First-principles data

When LaYSn2 [P4/mmm, tetragonal] is calculated with WC, the average volume per atom is 27.9 Å^3/atom.
When AgPa3N4S2 [P-3m1, trigonal] is calculated with HSE06, the average volume per atom is 16.3 Å^3/atom.
When Rb2Pu3MoO12 [C2, monoclinic] is calculated with r2SCAN, the average volume per atom is 18.0 Å^3/atom.
We ran r2SCAN on LaThN2I [P21/m] and found that its average volume per atom is 26.1 Å^3/atom.
As measured, VMoO5 (P4/n) has a volume of 13.30 Å³/atom (diffraction). We ran r2SCAN+U+rVV10 on VMoO5 [P4/n] and found that its average volume per atom is 12.7 Å^3/atom.
When Rh2TaGa [I4/mmm, tetragonal] is calculated with r2SCAN, the average volume per atom is 14.7 Å^3/atom.
We ran r2SCAN on LiCmO2 [P21/c] and found that its average volume per atom is 12.1 Å^3/atom.
When Cd2HgSSe2 [P1, triclinic] is calculated with HSE06, the average volume per atom is 27.9 Å^3/atom.